DFT results

With r²SCAN, we obtain for the (001) Ba₃Ca₂Si₂N₆ surface [C2/c, monoclinic] (Ba-terminated, with N beneath) a surface energy of 1.09 J/m2.
Calculations on famatinite (Cu₃SbS₄) with r²SCAN yield a thermal pressure at 300 K (a) of 2.6 MPa/K, a thermal pressure at 300 K (b) of 2.6 MPa/K and a thermal pressure at 300 K (c) of 2.6 MPa/K.
With r²SCAN, we obtain for Ni₂CuAl₂ [C2/c, monoclinic] an energy of formation of -0.43 eV/atom.
With r²SCAN+rVV10, we obtain for CsRb₃Hg₄Br₁₂ [R32, rhombohedral] an electrons per atom (filled shells, Br 4p) of 5.6 and a band centre from the valence band top (filled shells, Br 4p) of -1.03 eV.
With r²SCAN+U, we obtain for Eu2Co2O2SeS [P3m1] a Curie Weiss temperature of -165 K.
Calculations on V₅Ge [Cmmm, orthorhombic] ((100) biaxial strain, ε = -0.75%) with r²SCAN yield a density of states within about 0.2 eV of the Fermi level of 0.806 states/eV per atom, an energy relative to the unstrained cell of 1.472 meV/atom and a mean in-plane stress, positive in tension of -2.321 GPa.
With HSE06 + spin-orbit coupling, we obtain for n-type conduction in alpha-strontium germanate a highest power factor over relaxation time (300 K) of 2.8 ×10¹⁰ W/(m K² s), a highest power factor over relaxation time (600 K) of 7.6 ×10¹⁰ W/(m K² s) and a highest power factor over relaxation time (900 K) of 14 ×10¹⁰ W/(m K² s).
With r²SCAN, we obtain for CuAgIn₂ [Imm2, orthorhombic] a resistivity times mean free path along worst axis of 12.2 ×10⁻¹⁶ Ω m².
Calculations on K2Li2ThO4 [C2/m] (-2.25% biaxial strain in the (001) plane, other dimensions held) with PET-MAD-S 1.6 (machine-learned potential) yield an energy relative to the unstrained cell of 7.117 meV/atom and a mean in-plane stress, positive in tension of -3.373 GPa.
With HSE06, as a correction to r²SCAN+rVV10, we obtain for the (100) PtGeSe surface [Pca2₁, orthorhombic] a surface ionisation energy by HSE06 of 5.69 eV and a surface electron affinity by HSE06 of 4.60 eV.
With r²SCAN, we obtain for LaPdAu [Cmcm, orthorhombic] a field gradient Vzz (Pd) of -13.8 ×10²¹ V/m² and a field gradient's asymmetry (Pd) of 0.94.
Calculations on Pd₂RhSbTe₂ [Pnma, orthorhombic] with r²SCAN yield an energy of formation of -0.37 eV/atom.
Calculations on Y₂Ti₄O₁₁ [C2/c, monoclinic] (absolute temperature 300 K) with r²SCAN yield a lattice thermal conductivity of 2.5 W/(m K), an isotopically pure lattice thermal conductivity of 2.5 W/(m K), a lattice thermal conductivity in 100 nm grains of 2.2 W/(m K), a lattice thermal diffusivity of 0.93 mm²/s, an isochoric heat capacity of 2.65 MJ/(m³ K) and a heat capacity weighted anharmonic linewidth percent of frequency of 3.2.
With r²SCAN, we obtain for Rh₅Ga₃ [Cmmm, orthorhombic] an electrons per atom (filled shells, Rh 4d) of 8.3, a band centre from the Fermi level (filled shells, Rh 4d) of -2.61 eV, an electrons per atom (filled shells, Ga 4s) of 1.1, a band centre from the Fermi level (filled shells, Ga 4s) of -7.43 eV, an electrons per atom (filled shells, Ga 4p) of 2.0 and a band centre from the Fermi level (filled shells, Ga 4p) of -4.09 eV.
With r²SCAN, we obtain for Cr₂ZrSe₄ [C2/m, monoclinic] a site moments (Cr) of 3.31 μB and a site moments (Zr) of 0.35 μB.
With r²SCAN, we obtain for CrFe2GaC [P4/mmm] an energy of formation of 0.04 eV/atom.
Calculations on Cu₂TeCl [P4mm, tetragonal] with r²SCAN+rVV10 yield a bulk modulus of 25 GPa.
Calculations on RbNaCaI3Br [Pnma] (temperature: 300) with r²SCAN yield a lattice thermal conductivity along c at 300 K by the Boltzmann equation in r2SCAN of 0.21 W/(m K).
Calculations on Li₅VO₄ [P1̄, triclinic] with r²SCAN+U yield a hole mass (at 5° from c) of 25 m_e.
With r²SCAN, we obtain for Sc₈CoAl₂ [Immm, orthorhombic] a log moment slope with log volume of 3.07 and a hydrostatic bulk modulus of 67.1 GPa.
With HSE06, we obtain for Mg2CdZnTe4 [P-4m2] (+2% biaxial strain in the (110) plane) a calculated band gap of 2.25 eV.
Calculations on Pm on Cu's site in BaCuSF [P4/nmm] with DD-RSH-CAM (remark: 4f levels left out) yield a transition level above valence band (+2/+1) of 2.33 eV, a transition level below conduction band (+2/+1) of 1.42 eV, a transition level above valence band (+1/0) of 3.16 eV, a transition level below conduction band (+1/0) of 0.59 eV, a transition level above valence band (0/-1) of 3.17 eV and a transition level below conduction band (0/-1) of 0.58 eV.
Calculations on Pd5As [C2/m] with r²SCAN yield a volume of 15.1 Å³/atom. In the lab, Pd5As (C2) shows a volume of 14.81 Å³/atom (diffraction).
Calculations on ZrGe₂O₆ [P3̄1m, trigonal] with r²SCAN (remark: doubtful) yield a mean electron mass of 0.91 m_e.